Computed values

crystal	symmetry	case	method	remark	result	experiment
C10H21NO7	P21	-	r²SCAN+rVV10	-	effective electron mass in the c direction 2.4 m_0; effective mass of electrons along the crystallographic b axis 27 m_0	-
Ag3PS4	P-43m	+1.5% biaxial strain in the (111) plane	DFT (PBEsol)	-	calculated band-gap energy 0.0 eV	unstrained Ag3PS4 (Pmn21): optical gap 2.43 eV (at room temperature, by diffuse reflectance)
HfO2	P21/c	interstitial Mn (Mn_i) diffusion, monoclinic, q = +2, unpaired electrons: 3	HSE06 hybrid DFT	If the spin changes on the way, to 5 unpaired electrons, the barrier in r2SCAN could be as low as 2.97 eV; If the spin changes on the way, to 5 unpaired electrons, the barrier in HSE06 could be as low as 2.69 eV	E_mig along [1 0 1] 3.53 eV	-
In(SeO3)(OH)	P-1	Cl-for-O substitution, 2i site at (0.35, 0.88, 0.31)	r²SCAN with HSE06 band edges	-	luminescence band width at 300 K for capture of a hole by the defect with charge 0 0.84 eV	-
MgHg3SeSTe2	Pm	-	DFT (PBEsol)	-	bulk modulus K 45 GPa	-
Ti2TaSn	P42/mmc	-2% biaxial strain in the (001) plane	SevenNet-l3i5 (machine-learned potential)	-	V/N 18 Å3/atom	-
NaLiTi3O7	Fmmm	-	r2SCAN meta-GGA	-	distance to the convex hull 0.0 meV per atom; cohesion energy 6.12 eV per atom; mass per unit volume 3.60 g/cm^3	density 3.577 g/cm³ (orthorhombic Fmmm, X-ray diffraction)
C22H10Cl2F2O4	P21/c	-	r²SCAN+rVV10	-	distance to the convex hull 281 meV per atom; cohesion energy 5.49 eV per atom; mass per unit volume 1.71 g/cm^3	-
TiV2PtN	P4/mmm	-	r2SCAN meta-GGA	-	volume scaling exponent of the magnetic moment 1.89; modulus of hydrostatic compression 218 GPa	-
NiFe5O8 (10-11)	R-3m	terminated by a half layer of Fe, with Fe and 4 O beneath	r2SCAN meta-GGA	-	change in distance of the outermost Fe atoms from the slab midplane on relaxation -0.27 angstrom	-
HfZrTiNiPd3As4	Pm	-	r2SCAN meta-GGA	-	Fermi-level DOS projected onto As 4p orbitals (per eV per As atom) 0.063	-
Cd3BeTe4	I-42m	-	r²SCAN+rVV10 and r²SCAN	-	largest longitudinal piezoelectric stress constant 0.08 C m⁻²; longitudinal d_max 1.7 pC/N; highest shear-mode piezoelectric charge coefficient 3.6 pC/N; abs(dh) 0.0 pC/N; maximum longitudinal piezoelectric voltage coefficient 18.6 mV m/N; (k_t²)_max 0.1 %	-
skutterudite CeFe4P12	-	-	Boltzmann equation in the hybrid HSE06	-	HSE06-BTE average phonon linewidth normalized by frequency at 300 K 0.23 %	-
BaLaPt2As2	P-3m1	-	r2SCAN meta-GGA	-	total DOS at the Fermi energy calculated with SOC 0.24 per eV per atom	-
Rb3AuH4	Pmmn	-	r²SCAN + spin-orbit coupling	-	Eg (r2SCAN+SOC) 2.29 eV	-
Co2PdPt2	C2/m	-	r2SCAN meta-GGA	-	magnetization 0.88 T; spin polarization at the Fermi level -62 %	-
K2MgH2F2	I4/mmm	-	HSE06 hybrid DFT	-	calculated band-gap energy 4.6 eV	-
BaGa4Ge3	P4/mmm	-	r2SCAN meta-GGA	-	L* value 83; a* 3; b* coordinate in CIELAB colour space -1; C* value in CIELAB color space 3	-
α-Ta	-	-	PBEsol + spin-orbit coupling	-	intrinsic resistivity at 300 K 13 μΩ·cm	resistivity 13.1 μΩ cm (bcc)
Y4Mg3Mn2	P2/m	-	r2SCAN meta-GGA	-	shear modulus G 25.3 GPa; elastic modulus 63.5 GPa; negative ratio of transverse to axial strain 0.26; mass per unit volume 3.86 g/cm^3; modulus of hydrostatic compression 43.1 GPa; universal anisotropic index 0.40	-
Ca3ZnGe5O14	P321	at 300 K	r2SCAN meta-GGA	-	phonon frequency below which 50% of the heat is carried for a grain size of 100 nm 73 1/cm; phonon frequency below which 90% of the heat is carried for a grain size of 100 nm 330 1/cm	-
BiSF	Pnma	-	r²SCAN + spin-orbit coupling	-	number density of carriers of each sign without doping at 900 K 8.5e+15 per cm³	-
MnPS4	C2/m	at 300 kelvin	r²SCAN+rVV10	-	median free path ℓ of the phonons that carry heat 51 nm; median group velocity vg of the heat carriers 3.9 km/s; median phonon scattering time for heat-carrying modes 11 ps	-
ScMo5	C2/m	-	r2SCAN meta-GGA	-	average Bader volume of Sc 10.2 Å3; average Bader volume of Mo 17.5 Å3	-